DFT results

[SCAN] hexagonal Rh3Th7 (P63mc): unit-cell parameter a = 9.923 angstrom, unit-cell edge length c = 6.243 angstrom; vs observed: a = 10.02 Å (D10_2)
[revPBE+D3] bcc Nb: unit-cell parameter a = 3.241 angstrom; vs observed: a = 3.306 Å (bcc)
[r²SCAN] La4BiAs2Te (P2/m): unit-cell parameter a = 7.770 angstrom, cell parameter along the b axis = 4.489 angstrom, unit-cell edge length c = 7.877 angstrom, density = 6.668 g/cm3, nearest-neighbor distance averaged over all atoms = 3.139 angstrom
[r²SCAN] epsilon-Bi2O3 (Pccn), -1.2% biaxial strain in the (001) plane: unit-cell parameter a = 5.024 angstrom, cell parameter along the b axis = 12.54 angstrom, unit-cell edge length c = 5.624 angstrom, density = 8.735 g/cm3, nearest-neighbor distance averaged over all atoms = 2.118 angstrom, minimum distance from O to its nearest neighbors = 2.101 angstrom; vs observed: Bi2O3 (Pccn): a = 4.955, b = 12.73, c = 5.585 Å (293 K, diffraction, on the paper's own axes); unstrained Bi2O3 (bismite, P21/c): density 9 g/cm³
[r²SCAN] ThCr2Si2-type Co2SrSi2, (001) in-plane biaxial strain of -0.5%: unit-cell parameter a = 3.884 angstrom, unit-cell edge length c = 10.93 angstrom, density = 5.268 g/cm3, nearest-neighbor distance averaged over all atoms = 2.426 angstrom, minimum distance from Sr to its nearest neighbors = 3.193 angstrom, longest Sr bond length in the first coordination shell = 3.353 angstrom; vs observed: unstrained Co2SrSi2 (I4/mmm): a = 3.974 Å (powder X-ray diffraction)
[r²SCAN] rhombohedral Zr3NO (R-3): unit-cell parameter a = 5.642 angstrom, unit-cell edge length c = 15.71 angstrom, density = 6.987 g/cm3, nearest-neighbor distance averaged over all atoms = 2.252 angstrom
[r²SCAN] rhombohedral Ga2MnBa2O6 (R-3m), under 5 GPa: unit-cell parameter a = 5.713 angstrom, unit-cell edge length c = 16.33 angstrom, density = 6.100 g/cm3, nearest-neighbor distance averaged over all atoms = 2.040 angstrom
[r²SCAN] D022 VPt3 (I4/mmm): unit-cell parameter a = 3.861 angstrom, unit-cell edge length c = 7.904 angstrom, density = 17.93 g/cm3, nearest-neighbor distance averaged over all atoms = 2.730 angstrom, minimum distance from Pt to its nearest neighbors = 2.730 angstrom, longest Pt bond length in the first coordination shell = 2.762 angstrom; vs observed: a = 3.86 Å (TiAl3 type (DO22))